crystal	space group	system	functional	remark	result	experiment
NiPd3Ge4	Pm	-	r²SCAN	-	density of states at the Fermi energy 0.28 per eV per atom	-
δ-SrSiO3	-	-	r2SCAN shifted to the HSE06 gap	-	static refractive index n(0) 1.64; electronic dielectric constant 2.68; index of refraction at 589 nm 1.65; Δn (long-wavelength limit) 0.007; birefringence value (Δn) at λ = 589 nm 0.007; V-number 70	SrSiO3 (monoclinic): refractive index = 1.599 (at 589 nm, smaller of two listed indices)
Au14ZnSn	P4/mmm	-	r²SCAN	-	average Au Bader charge -0.12 e; average Zn Bader charge 0.71 e; average Sn Bader charge 0.91 e	-
EuAgSeF	P4/nmm	-	SevenNet-0 (machine-learned potential)	-	formation energy from the elements -1.99 eV per atom	-
AcHg2Al2	P4/nmm	-	r²SCAN	-	Fermi-level density of states g(E_F) in the presence of SOC 0.29 per eV per atom	-
MnIn2F8	C2/m	-	r2SCAN+U	-	mean on-site force constant Φ_ii of Mn 171 N/m; mean on-site force constant Φ_ii of In 310 N/m; mean on-site force constant Φ_ii of F 116 N/m	-
Ti4VFe3	P4/mmm	-	r²SCAN	-	titanium 3d occupation number per atom 2.9; normalized first moment of the occupied Ti 3d projected density of states about E_F -2.18 eV; vanadium 3d occupation number per atom 3.9; normalized first moment of the occupied V 3d projected density of states about E_F -1.64 eV; iron 3d occupation number per atom 7.0; normalized first moment of the occupied Fe 3d projected density of states about E_F -2.00 eV	-
AgAlO2	P6_3/mmc	biaxial ε_∥ = +1.2%, (11-20) plane	MS0	-	median of the optical transition energies 4.867 eV; strain energy per atom 3.777 meV atom⁻¹; ⟨σ_∥⟩ (tension positive) 4.840 GPa	-
rhombohedral BiFeO3	R3c	-	MACE-MPA-0 (machine-learned potential)	-	atomic volume 13.1 Å³ per atom	volume = 12.48 Å³/atom (diffraction)
Rh2CuB	Cmcm	-	r²SCAN	-	electron-phonon resistivity at 300 K 13.0 μΩ·cm	-
SrAuSi2	P21/m	-	r²SCAN	-	shortest Si–Si bond length 2.39 Å; nearest-neighbour Au–Si distance 2.50 Å; nearest-neighbour Sr–Au distance 3.23 Å	-
Hf3NbGa2	Cmmm	-	r²SCAN	-	bulk modulus 128 GPa	-
Ba6Mg7H26	Immm	p-type conduction	HSE06+SOC	-	peak relaxation-time-normalized power factor at 300 K 8.9 ×10¹⁰ W/(m K² s); peak relaxation-time-normalized power factor at 600 K 12 ×10¹⁰ W/(m K² s); peak relaxation-time-normalized power factor at 900 K 14 ×10¹⁰ W/(m K² s)	-
In0.8125Ga0.1875As/In0.5625Al0.1875Ga0.25As0.8125Sb0.1875 on In0.75Al0.25As(001)	-	-	HSE06+SOC	-	CBO (In0.5625Al0.1875Ga0.25As0.8125Sb0.1875 relative to In0.8125Ga0.1875As) 0.326 eV; VBO (In0.8125Ga0.1875As relative to In0.5625Al0.1875Ga0.25As0.8125Sb0.1875) -0.0724 eV; calculated band gap of In0.8125Ga0.1875As 0.406 eV; calculated band gap of In0.5625Al0.1875Ga0.25As0.8125Sb0.1875 0.660 eV	-
Cs3Ce2BiTe6	C2/m	-	HSE06	-	calculated energy band gap 2.70 eV	-
MgLaYAl	P4_2/mmc	-	r²SCAN	-	density of electronic states g(E) within roughly 0.4 eV on either side of the Fermi level 0.722 states/eV per atom; energy relative to the ordered F-43m structure 18.45 meV atom⁻¹	-
Rb2ZnGeSe4	I-42m	calculated at 300 K	r2SCAN+rVV10	-	lattice thermal conductivity along the a axis within a single 100 nm grain 0.91 W m⁻¹ K⁻¹; single-grain lattice thermal conductivity κ_l (b axis, 100 nm grain) 0.91 W m⁻¹ K⁻¹; c-axis lattice thermal conductivity of a single 100 nm grain 2.8 W m⁻¹ K⁻¹	-
ordered Ca3BiAs0.5P0.5	P2_1/c	Bi_P center	r2SCAN+rVV10 with HSE06 band edges	-	number of unpaired electrons (q = +1) 1; number of unpaired electrons (q = 0) 0.00	-
Ta2MoPt	P4/mmm	-	r²SCAN	-	Fermi-level density of states g(E_F) in the presence of SOC 0.79 per eV per atom	-
K3BiTe3	P2_13	-	r2SCAN+rVV10	-	elastic constant C11 25.6 GPa; elastic constant C12 7.3 GPa; elastic constant C44 6.8 GPa	-
BaTi2O5	C2	-	r²SCAN	-	wavenumber ν̃ of the most intense IR line 279 cm-1; integrated intensity of the strongest infrared absorption band 1489 km/mol; total infrared intensity 11414 km/mol; max. polar LO freq. 888 cm-1	-
CdInPSe	R3m	-	r2SCAN+SOC	-	valence-band spin-orbit splitting Δ_SO 0.19 eV; energy separation of the spin-split valence bands 1 meV; spin-splitting energy ΔE (CB) 0.00 meV	-
BaAgBiSe3	P2_1/m	-	r²SCAN	-	atomic volume 29.3 Å³ per atom	-
amorphous Ge40As10Sb5Te45	-	-	r2SCAN with HSE06's shift	a learned potential made the glass; this method failed a lab check: Tauc gap, between like materials	calculated optical band gap E_g from the Tauc plot 0.356 eV	-